DFT results

According to self-consistent phonons (a learned potential corrected by PBEsol, on DFT's structure as the potential relaxed it when warm), MgTi₄C₂S [P6̄m2, hexagonal] (temperature: 300) has a lowest static frequency in the superlattice at 300 K by SCPH in a potential corrected to PBEsol of 26 cm⁻¹, a static frequency of the softest mode that doubles the cell at 300 K by SCPH in a potential corrected to PBEsol of 26 cm⁻¹, a static frequency of the lowest optical mode at Γ at 300 K by SCPH in a potential corrected to PBEsol of 104 cm⁻¹, an anharmonicity σ at 300 K by SCPH in a potential corrected to PBEsol of 0.15, a volume at 300 K by SCPH in a potential corrected to PBEsol of 13.81 Å³ per atom and a vibrational free energy at 300 K by SCPH in a potential corrected to PBEsol of 41.5 meV per atom. At the self-consistent phonons (a learned potential corrected by PBEsol, on DFT's structure as the potential relaxed it when warm) level, IrSbS [Pmn2₁, orthorhombic] (temperature: 300) shows a lowest static frequency in the superlattice at 300 K by SCPH in a potential corrected to PBEsol of 51 cm⁻¹, a static frequency of the softest mode that doubles the cell at 300 K by SCPH in a potential corrected to PBEsol of 63 cm⁻¹, a static frequency of the lowest optical mode at Γ at 300 K by SCPH in a potential corrected to PBEsol of 91 cm⁻¹, an anharmonicity σ at 300 K by SCPH in a potential corrected to PBEsol of 0.15, a volume at 300 K by SCPH in a potential corrected to PBEsol of 19.10 Å³ per atom and a vibrational free energy at 300 K by SCPH in a potential corrected to PBEsol of -4.0 meV per atom. As measured, IrSbS (Pca21) has a volume of 18.23 Å³/atom (diffraction).